formula	unit cell volume (lab-measured) [Å³]
Nd2O3 (Ia-3, 80 atoms per cell, X-ray powder diffraction)	1360
Li4GeO4 (Cmcm, Z = 4, diffraction)	345.5
K11In6Bi9 (P-1, Z = 2, diffraction)	1900
TiO2 (rutile type, P42/mnm, 6 atoms per cell)	62.21
CaPd2As2 (I4/mmm, Z = 2)	186.7
Ba3Zr2S7 (I4/mmm, Z = 2, 295 K, diffraction)	637.1
URu2Si2 (tetragonal, I4/mmm, 10 atoms per cell)	161.3
LaPtIn (hexagonal ZrNiAl-type, P-62m, 9 atoms per cell, 300 K, powder XRD)	212.2
CdAu3 (P4/mmm, Z = 1, diffraction)	69.85
GePbO3 (R-3, hexagonal axes, Z = 18, 293 K, diffraction)	1537
LiLuF4 (I41/a, Z = 4, single crystal)	276.1
Sb (R-3m, hexagonal axes, 6 atoms per cell, 78 K, diffraction)	180
C9H5ClN2OS (P-1, 38 atoms per cell, diffraction)	480.9
BaMgGe (P4/nmm, 6 atoms per cell, diffraction)	170.5
Ba17Y16Zn8Pt4O57 (I4/m, Z = 2, diffraction)	2980
CrCl3 (rhombohedral, R-3, Z = 6, single crystal, hexagonal axes, below 240 K transition, X-ray diffraction)	530
CoHO2 (NaHF2 type, R-3m, hexagonal axes, 12 atoms per cell, X-ray powder diffraction)	92.88
LiInSe2 (I-42d, Z = 4, powder)	398.2
CsMnBr3 (P63/mmc, 10 atoms per cell, diffraction)	327.6
MoSe2 (P63/mmc, 6 atoms per cell, powder XRD)	121.1
BaZnC2N4 (Pbca, Z = 8, 293 K, diffraction)	990.5
SrC2 (CaC2 type, I4/mmm, 6 atoms per cell)	114.1
B2O (P-3m1, Z = 2, diffraction)	50.62
Bi2SeO5 (Aem2, Z = 8, 293 K, diffraction)	1018
Si3N4 (P31c, 28 atoms per cell)	292.4
NaAl11O17 (β-Al2O3, P63/mmc, 58 atoms per cell, typical cell, varies with Na2O content)	612.5
CaUMo4O16 (P2/c, 44 atoms per cell, diffraction)	627
K2ReBr6 (K2PtCl6 type, Fm-3m, 36 atoms per cell)	1120
Sb2O3 (Fd-3m, 80 atoms per cell, diffraction)	1387
BH7C5NClO2 (Pc, 34 atoms per cell, 293 K, diffraction)	361.9
Ca3CoRhO6 (R-3c, hexagonal axes, Z = 6, 298 K, powder X-ray diffraction)	786.8
CaReH4ClO6 (Cmcm, Z = 4, 85 K, diffraction)	660